Q: What does r2SCAN give for PtU$_{2}$Si$_{3}$ (space group Pmm2, No. 25)?
A: The atomic volume is 19.6 A^3/atom.

Q: What does r2SCAN give for TaH (space group P6$_{2}$22, No. 180)?
A: The atomic volume is 10.3 A^3/atom.

Q: What does r2SCAN+U give for MoVCl$_{4}$F$_{2}$ (space group C2/m, No. 12)?
A: The atomic volume is 21.6 A^3/atom.

In experiments on unstrained Pd (Fm-3m), the volume is 14.71 Å³/atom (diffraction).
Task: estimate the PET-OMat-S (machine-learned potential) result for Pd (space group Fm-3m, No. 225) (+2.4% uniaxial strain along [001]).
Answer: atomic volume 15.4 A^3/atom

When ZnS (F-43m) is measured, the volume is 19.78 Å³/atom (diffraction).
Task: estimate the PET-OMAD-S (machine-learned potential) result for zinc-blende ZnS (space group F-43m, No. 216).
Answer: atomic volume 19.2 A^3/atom

Task: estimate the PBE result for IrZnGa2 (space group P42/mnm) (no spin).
Answer: atomic volume 18.1 A^3/atom

Q: What does r2SCAN+rVV10 give for InTl$_{3}$BrCl$_{3}$ (space group R3m, No. 160)?
A: The atomic volume is 28.1 A^3/atom.

Task: estimate the r2SCANh result for TlLi$_{3}$Cl$_{6}$ (space group R3, No. 146).
Answer: atomic volume 21.1 A^3/atom

Task: estimate the r2SCAN result for Sn$_{3}$CuRu$_{2}$Nb$_{3}$ (space group Cc, No. 9).
Answer: atomic volume 19.4 A^3/atom

Task: estimate the PBE result for Heusler AlRu$_{2}$Ti (space group Fm-3m, No. 225).
Answer: atomic volume 14.2 A^3/atom

Q: What does r2SCAN+rVV10 give for CaSiI4 (space group P21/m)?
A: The atomic volume is 37.1 A^3/atom.

Task: estimate the r2SCAN+rVV10 result for Pb$_{2}$K$_{2}$TeSe$_{2}$ (space group Fdd2, No. 43).
Answer: atomic volume 32.2 A^3/atom